Crystal, Symmetry, System, measured, Method, Remark, Result
BaSn, Cmcm, -, -, r2SCAN, -, Drude plasma frequency in the a direction 1.6 eV; plasma frequency along the b axis 0.77 eV; plasma energy along the c axis 2.2 eV
NbCo2Pt, P4/mmm, -, -, r2SCAN, -, magnitude of the spin contribution to the niobium magnetic moment in the presence of SOC 0.33 μB; magnitude of the spin contribution to the cobalt magnetic moment in the presence of SOC 0.82 μB; net spin magnetisation including spin-orbit coupling 0.96 μB per formula unit
U2Hf, P6/mmm, -, -, r2SCAN, -, formation enthalpy 0.07 eV/atom
"Si2N2O (100) [Cmc21]/CuInSe2 (101) [I-42d] heterostructure, fit 2", -, -, -, r²SCAN+rVV10 with HSE06 band edges, -, band offset VBM(Si2N2O) − VBM(CuInSe2) -1.72 eV; band offset CBM(Si2N2O) − CBM(CuInSe2) 4.19 eV
BaCuTeF, P4/nmm, -, -, r2SCAN, -, first-order pressure coefficient of the electronic gap -31.2 meV/GPa; computed band gap volume deformation potential 1.57 eV; computed logarithmic volume derivative of the minimum direct bandgap 1.57 eV; bulk modulus B 50.5 GPa
chalcopyrite AgAlS2, -, electron transport, -, r²SCAN+SOC, -, S at carrier concentration 1e+18 cm⁻³ and T = 900 K -459 μV/K; S at carrier concentration 1e+19 cm⁻³ and T = 900 K -265 μV/K; S at carrier concentration 1e+20 cm⁻³ and T = 900 K -104 μV/K
AgCdRhF6, P42nm, -, -, r²SCAN shifted to the HSE06 gap, -, refractive index extrapolated to infinite wavelength 1.74; ε∞ 3.01; real part of the complex refractive index at 589 nm 1.79; zero-frequency electronic birefringence Δn(0) 0.020; double refraction for 589 nm light 0.017; Abbe no. 15
HgWO3F2, P21/m, -, -, r²SCAN+SOC, -, spin splitting of the valence band 0.00 meV; valence-band linear Rashba/Dresselhaus spin-splitting coefficient 0.00 eV Å; conduction-electron spin splitting 0.00 meV; k-linear conduction-band spin-splitting coefficient 0.00 eV Å
ScCrO4, Fddd, -, -, r²SCAN+U, -, magnetic polarization J 0.17 T; P(EF) 100 %
Cs2RbOCl, Cmcm, -, -, r²SCAN+rVV10, -, "hole effective mass along the c axis 2.7 mₑ; hole effective mass along [100] 5.5 mₑ; b-axis hole mass mh,b 46 mₑ"
Fr2RbTaPo4, I-42m, -, -, r²SCAN+rVV10, -, Rb 4p orbital occupancy per atom 6.0; band center ε_4p − E_VBM of occupied Rb states -11.16 eV; Ta 5d orbital occupancy per atom 3.7; band center ε_5d − E_VBM of occupied Ta states -1.62 eV; Po 6p orbital occupancy per atom 4.7; band center ε_6p − E_VBM of occupied Po states -1.21 eV
Cu2SnS3, Cc, -, "formation enthalpy = -263.8 kJ/mol, or -0.4557 eV/atom (powder, measured enthalpy of 2CuS + SnS reaction)", LDA, -, formation enthalpy -0.38 eV/atom
ordered Ge0.5Si0.5, P-6m2, -, "Ge0.5Si0.5 (diamond-type random alloy, Fd-3m): highest zone-centre phonon = 490 cm⁻¹ (film, 300 K, Raman scattering)", r2SCAN, without LO-TO splitting, maximum zone-center phonon frequency (no LO-TO splitting) 470 cm⁻¹
beta-Ga2O3, C2/m, Ge on Ga's site next to Mg on Ga's site, -, PBE0, -, pairing energy (positive means attraction) for (Ge_Ga-Mg_Ga)[+] from Ge_Ga[+] + Mg_Ga[0] 0.16 eV; pairing energy (positive means attraction) for (Ge_Ga-Mg_Ga)[0] from Ge_Ga[+] + Mg_Ga[-] 0.48 eV
HfTe, P-6m2, "(21-31) surface, ending in Te over Hf", -, r2SCAN, -, work function 4.39 eV
ordered Hg0.5Zn0.5S, Cm, -, -, r2SCAN, -, stiffness coefficient c46 7.6 GPa